Calculated properties

Task: estimate the DFT (LDA) result for CaCu5-type Co5Y.
Answer: density of states within about 0.2 eV of the Fermi level 1.727 states/eV per atom, spin polarisation near the Fermi level -65.23 % and largest spin moment on one atom 1.374 μB
In the lab, it shows an ordered moment of 1.48 μB (for Co, 290 K, neutron powder diffraction).

Task: estimate the r2SCAN+SOC result for ScPd6Sb (P4/mmm).
Answer: density of states within about 0.2 eV of the Fermi level 0.329 states/eV per atom